Computed values

Crystal	Symmetry	Theory	Remark	Bulk modulus B0 [GPa]	expt.
YTa4C4	I4/m	r2SCAN	-	236	-
La₃ZnIn	Cmcm, orthorhombic	r2SCAN	-	39	-
Co4Ru2OsGa5	P4/mmm	r2SCAN	-	214	-
Ag₃In₂	P3̄m1, trigonal	PET-OMat-S (machine-learned potential)	-	66	-
TaNbCAs	P6̄m2, hexagonal	r2SCAN	-	224	-
Ta3N	C2/m	r2SCAN	-	254	-
AgIrAsO₆	P3̄1c, trigonal	r2SCAN	-	98	-
Fe5Ni2Ir	I4/mmm	r2SCAN	-	198	-
Zn₃AsClI₂	Pm, monoclinic	PBEsol	-	30	-
Ag₄CdSi₂Te₇	C2, monoclinic	r2SCAN	-	44	-
Ti3Mn8Ga	Cm	r2SCAN	-	72	-
MgFeSiO₄ olivine	-	r²SCAN+U	-	137	-
Ca₂La₄Bi₃N₂	I4/mmm, tetragonal	r²SCAN+rVV10	-	58	-
AgHgPTe4	Pc	SevenNet-l3i5+D3(BJ) (machine-learned potential)	-	34	-
Sm₂Ru₃Ge₅	Ibam, orthorhombic	r²SCAN+rVV10	-	152	-
MnCo3	P-6m2	PBEsol	doubtful	240	-
Cu₂InAlO₄	P2/m, monoclinic	SevenNet-l3i5 (machine-learned potential)	-	150	-
Sr₂FeN₂	C2/m, monoclinic	r2SCAN	-	60	-
cubic K₂GeF₆	-	PBEsol	-	20	-
Y₄MgAuZn₂	R3̄m, rhombohedral	r2SCAN	-	65	-
CuTcO4	Cmcm	r2SCAN	-	43	-
Mg2ZnMoO6	R3	r2SCAN	-	87	-
U₂RhC₂	I4/mmm, tetragonal	r2SCAN	-	165	-
ScCo3Ru3P4	P-6m2	r2SCAN	-	230	-
CoGaS	Pmn2₁, orthorhombic	PBEsol	-	128	-
BaV₂O₆	P3̄1m, trigonal	r2SCAN	-	99	BaV2O6 (C222): bulk modulus = 50 GPa (powder X-ray diffraction in a diamond anvil cell below 4 GPa)
AgZn₅	P6̄2m, hexagonal	r2SCAN	-	101	-
RbKS₂	P6̄2m, hexagonal	r²SCAN+rVV10	-	21	-
Sr₂YAgSe₄	P2/m, monoclinic	r²SCAN+rVV10	-	56	-
Rh₂NiInB	P4/mmm, tetragonal	HSE06	-	208	-
V₃B₂	P4/mbm, tetragonal	r2SCAN	-	270	-
HfV₂C₂	R3̄m, rhombohedral	PBEsol	-	225	-